Simulation summary

Ba3As2P (P-62m)
functional: r2SCAN
ordinary refractive index: 2.549
refractive index for polarisation parallel to the c-axis: 2.990

Pb9TiO11 (No. 75)
functional: r2SCAN
ordinary refractive index: 2.552
refractive index for polarisation parallel to the c-axis: 2.338

Sn4SeS3 (No. 6)
functional: r²SCAN and r²SCAN+rVV10
refractive index n for polarisation along θ = 88° from z, φ = 0° from x: 3.495
refractive index n for polarisation along θ = 2° from z, φ = 180° from x: 3.623
n (E ∥ b): 3.753

MgZn7O8 (No. 8)
functional: r2SCAN
refractive index n for polarisation along θ = 0° from z, φ = 0° from x: 2.009
n (E ∥ b): 2.010
refractive index for light polarized along the a axis: 2.024

Bi2OSe2 (No. 36)
functional: r2SCAN
refractive index for light polarized along the a axis: 3.736
n (E ∥ b): 3.479
refractive index for polarisation parallel to the c-axis: 3.261

BaSbAsO6 (No. 149)
functional: r2SCAN
ordinary refractive index: 1.855
refractive index for polarisation parallel to the c-axis: 1.727

BaAlSi5O2N7 (P1)
functional: r2SCAN
refractive index n for polarisation along θ = 44° from z, φ = 86° from x: 1.921
refractive index n for polarisation along θ = 51° from z, φ = −63° from x: 1.935
refractive index n for polarisation along θ = 74° from z, φ = −167° from x: 1.959

CaGeS2 (Pmc21)
functional: r2SCAN
refractive index for light polarized along the a axis: 3.485
n (E ∥ b): 3.039
refractive index for polarisation parallel to the c-axis: 2.737

Ba4BiAsO (No. 107)
functional: r²SCAN and r²SCAN+rVV10
ordinary refractive index: 2.885
refractive index for polarisation parallel to the c-axis: 2.804

dicesium trisulfide (Cs2S3) (No. 36)
functional: r2SCAN
refractive index for light polarized along the a axis: 2.053
n (E ∥ b): 1.840
refractive index for polarisation parallel to the c-axis: 1.869

Ga7BN8 (Cm)
functional: r2SCAN
refractive index n for polarisation along θ = 5° from z, φ = 180° from x: 2.322
n (E ∥ b): 2.327
refractive index n for polarisation along θ = 85° from z, φ = 0° from x: 2.348

niobium oxytriiodide (NbOI3) (No. 5)
functional: r2SCAN
n (E ∥ b): 2.470
refractive index n for polarisation along θ = 57° from z, φ = 0° from x: 2.577
refractive index n for polarisation along θ = 33° from z, φ = 180° from x: 2.600

Be2SnGeP4 (I-4)
functional: r2SCAN
ordinary refractive index: 3.138
refractive index for polarisation parallel to the c-axis: 3.088

MgCd2S3 (Imm2)
functional: r2SCAN
refractive index for light polarized along the a axis: 2.194
n (E ∥ b): 2.188
refractive index for polarisation parallel to the c-axis: 2.185

Cu3PSe2S2 (No. 31)
functional: r2SCAN
refractive index for light polarized along the a axis: 3.109
n (E ∥ b): 3.219
refractive index for polarisation parallel to the c-axis: 3.245

HgAl2Te4 (I-4)
functional: r2SCAN
ordinary refractive index: 2.900
refractive index for polarisation parallel to the c-axis: 2.833

Sr5Zr3F22 (No. 18)
functional: r2SCAN
refractive index for light polarized along the a axis: 1.577
n (E ∥ b): 1.553
refractive index for polarisation parallel to the c-axis: 1.542

IrNb3(PO4)6 (No. 146)
functional: r2SCAN
ordinary refractive index: 1.976
refractive index for polarisation parallel to the c-axis: 1.943

PbB5O7F3 (Cmc21)
functional: r2SCAN
refractive index for light polarized along the a axis: 1.678
n (E ∥ b): 1.543
refractive index for polarisation parallel to the c-axis: 1.649

W3MoTe2Se6 (P-6m2)
functional: r2SCAN
ordinary refractive index: 4.014
refractive index for polarisation parallel to the c-axis: 2.613

MgCdTe2 (P3m1)
functional: r²SCAN and r²SCAN+rVV10
ordinary refractive index: 2.454
refractive index for polarisation parallel to the c-axis: 2.451

Sr2BiGaS5 (No. 36)
functional: r²SCAN and r²SCAN+rVV10
refractive index for light polarized along the a axis: 2.620
n (E ∥ b): 2.473
refractive index for polarisation parallel to the c-axis: 2.404

Hf7ZrO16 (No. 119)
functional: r2SCAN
ordinary refractive index: 2.220
refractive index for polarisation parallel to the c-axis: 2.109

wurtzite boron nitride
functional: r2SCAN
ordinary refractive index: 2.100
refractive index for polarisation parallel to the c-axis: 2.136
measured: BN (P63/mmc): refractive index = 1.5333 (single crystal, at 1000 nm, along c, imaging spectroscopic ellipsometry); BN (phase not stated): refractive index = 2.16 (in the basal plane, at 540-3540 GHz)

selenium (Se) (No. 20)
functional: r2SCAN
refractive index for light polarized along the a axis: 2.758
n (E ∥ b): 2.535
refractive index for polarisation parallel to the c-axis: 3.108
measured: Se (P3121): refractive index = 2.79 (single crystal, at 1060 nm, in the basal plane, 293 K); Se (trigonal, P3121): refractive index = 3.573 (single crystal, at 1150 nm, along c, 296 K)

MgCd2O3 (No. 36)
functional: r2SCAN
refractive index for light polarized along the a axis: 2.060
n (E ∥ b): 2.065
refractive index for polarisation parallel to the c-axis: 2.080

Rb3VO(CO3)(O2)2 (No. 8)
functional: r2SCAN
refractive index n for polarisation along θ = 49° from z, φ = 180° from x: 1.585
n (E ∥ b): 1.595
refractive index n for polarisation along θ = 41° from z, φ = 0° from x: 1.608

cesium neodymium tetraphosphate (CsNdP4O12) (No. 4)
functional: r2SCAN
n (E ∥ b): 1.559
refractive index n for polarisation along θ = 16° from z, φ = 0° from x: 1.561
refractive index n for polarisation along θ = 74° from z, φ = 180° from x: 1.566

aluminum thiophosphate (AlPS4) (No. 23)
functional: r2SCAN
refractive index for light polarized along the a axis: 2.181
n (E ∥ b): 1.866
refractive index for polarisation parallel to the c-axis: 1.940

BiTeO4 (No. 5)
functional: r2SCAN
n (E ∥ b): 2.238
refractive index for polarisation parallel to the c-axis: 2.265
refractive index n for polarisation along θ = 66° from z, φ = 0° from x: 2.405

LaCu2ScO2Se2 (No. 99)
functional: r2SCAN
ordinary refractive index: 2.923
refractive index for polarisation parallel to the c-axis: 2.708

4H-zinc sulfide (No. 186)
functional: r2SCAN
ordinary refractive index: 2.322
refractive index for polarisation parallel to the c-axis: 2.334
measured: ZnS (wurtzite, P63mc): refractive index = 2.36 (at 589 nm, in the basal plane); ZnS (α (hexagonal), P63mc): refractive index = 2.27 (at 5300 nm, along c)